Computed values

According to r2SCAN, MgCdHg2Se4 (space group R3m) has a volume of 29 Å³/atom.

According to r²SCAN+rVV10, SrCaPo2 (space group R-3m) has a volume of 37 Å³/atom.

According to PET-OMAD-S (machine-learned potential), BaCu2GaS4 (space group I-42m) has a volume of 20 Å³/atom.

At the HSE06 level, CuAgCdGeS3Se (space group P1) shows a volume of 22 Å³/atom.

Experimentally, GaNbO4 (C2) has a volume of 12.59 Å³/atom (diffraction). According to r2SCAN, GaNbO4 (space group P1) (P1 order with 62% unlike pairs) has a volume of 13 Å³/atom.

At the PET-MAD-S 1.6 (machine-learned potential) level, Cs2PbTe2 (space group Ibam) (-1.2% biaxial strain in the (001) plane) shows a volume of 50 Å³/atom.

According to r²SCAN+U, Ag4Ni2F9 (space group C2/c) has a volume of 14 Å³/atom.

At the r2SCAN level, Hf2ZnGa (space group P4/mmm) shows a volume of 18 Å³/atom.

At the r2SCAN level, La4Pd (space group I4/m) shows a volume of 33 Å³/atom.

According to LAK, GeSi3 (space group P3m1) (-2.4% biaxial strain in the (0001) plane) has a volume of 20 Å³/atom.

At the AM05+U level, AgCuScAlS4 (space group I-4) shows a volume of 21 Å³/atom.

Measurements on PbSnO3 (Fd-3m) at ambient pressure find a volume of 15.39 Å³/atom (diffraction). According to PET-OMAD-S (machine-learned potential), lead metastannate (space group Pnma) (at 6 GPa) has a volume of 13 Å³/atom.

In experiments on CH4N2O (P-421m) at ambient pressure, the volume is 9.12 Å³/atom (100 K, diffraction). According to CHGNet 0.3.0+D3(BJ) (machine-learned potential), urea (CH4N2O) (space group P-421m) (at 4 GPa) has a volume of 8 Å³/atom.

At the MACE-MPA-0 (machine-learned potential) level, Cs4CdZnSn2 (space group C2/m) shows a volume of 45 Å³/atom.

At the HISS level, ZnHgTe2 (space group Pmn2_1) (at 1 GPa) shows a volume of 31 Å³/atom.

Measurements on GdH3 (P-3c1) find a volume of 10.13 Å³/atom (diffraction). At the PBEsol level, GdH3 (space group P63/mmc) shows a volume of 10 Å³/atom.

According to r²SCAN+rVV10, Dy2S2IBr (space group Pmm2) has a volume of 31 Å³/atom.

In experiments on C5H7Cl2N5O (Pnma), the volume is 10.86 Å³/atom (100 K, diffraction). At the r²SCAN+rVV10 level, C5H7Cl2N5O (space group Pnma) shows a volume of 11 Å³/atom.

According to r2SCAN, KRa2IO6 (space group Fm-3m) has a volume of 17 Å³/atom.

According to r2SCAN, Sr2Ag4In3Ga (space group P-4m2) has a volume of 25 Å³/atom.

According to r²SCAN+rVV10, Cr2SnTe5 (space group P21/m) has a volume of 29 Å³/atom.

According to HSE06, PbZn4S4Te (space group R3m) has a volume of 24 Å³/atom.

In experiments on GeS2 (I-42d), the volume is 22.88 Å³/atom (diffraction). At the HSE06 level, GeS2 (space group I-42d) shows a volume of 25 Å³/atom.

At the HSE12s level, MgZn2Ge3As6 (space group C2) shows a volume of 23 Å³/atom.

According to HSE06, Sc3As2S (space group Immm) (-1% biaxial strain in the (100) plane) has a volume of 19 Å³/atom.

At the r²SCAN+U level, TiV2O6 (space group Pnnm) shows a volume of 10 Å³/atom.